{"compound": "Fm-3m Pd(110) on Pnma Pd3B(001), fit 2", "method": "r2SCAN+rVV10", "ideal work of separation [J m-2]": 3.33, "shortest interatomic distance across the interface [Å]": 2.03, "junction contact potential [eV]": -0.0555}
{"compound": "As3In5Se3", "space_group": "Pmm2, #25", "method": "HSE06", "min[E_CB2(k) − E_CB1(k)] for k near the CBM (HSE06, up to 5 eV) [eV]": 1.49}
{"compound": "I6LiRbTe", "space_group": "P312, #149", "method": "HSE06", "calculated band-gap energy [eV]": 2.5}
{"compound": "CdS4Te2Zn5", "space_group": "Cm, #8", "method": "PBEsol", "average volume per atom [A^3/atom]": 23}
{"compound": "As4Co6Sc", "space_group": "P-6m2, #187", "method": "r2SCAN", "⟨q_Bader⟩(Sc) [e]": 1.62, "⟨q_Bader⟩(Co) [e]": 0.10, "⟨q_Bader⟩(As) [e]": -0.56}
{"compound": "PbO", "space_group": "Pmn21", "observed": "PbO (P4/nmm): smallest direct gap = 2.84 eV (300 K, optical absorption); PbO (α-PbO litharge, tetragonal, P4/nmm): band gap = 1.92 eV", "method": "r2SCAN+rVV10", "calculated minimum direct band gap [eV]": 2.34, "calculated E_gap with SO coupling [eV]": 1.88}
{"compound": "GdGa", "space_group": "Cmcm", "system": "(010) surface, ending in Gd over Ga", "method": "r2SCAN", "E_vac − EF [eV]": 2.8}
{"compound": "Ag3CsSm2Te5", "space_group": "Cmcm, #63", "method": "r2SCAN+rVV10", "rms vibrational amplitude of cesium along a single axis at T = 298 K [Å]": 0.139, "rms vibrational amplitude of silver along a single axis at T = 298 K [Å]": 0.149, "rms vibrational amplitude of samarium along a single axis at T = 298 K [Å]": 0.110, "rms vibrational amplitude of tellurium along a single axis at T = 298 K [Å]": 0.110}
{"compound": "Ca3Zn3Al8", "space_group": "Immm", "method": "r2SCAN", "average volume per atom [A^3/atom]": 20}
{"compound": "Ba2La2O5", "space_group": "P21/c", "system": "-0.75% biaxial strain in the (001) plane", "method": "PET-OMat-S (machine-learned potential)", "average volume per atom [A^3/atom]": 19}
{"compound": "Co8HfMnTi2", "space_group": "R3m, #160", "method": "r2SCAN", "total magnetic moment per atom [μB per atom]": 1.1}
{"compound": "BaSr3Zn8", "space_group": "P3m1, #156", "method": "r2SCAN", "incompressibility [GPa]": 38}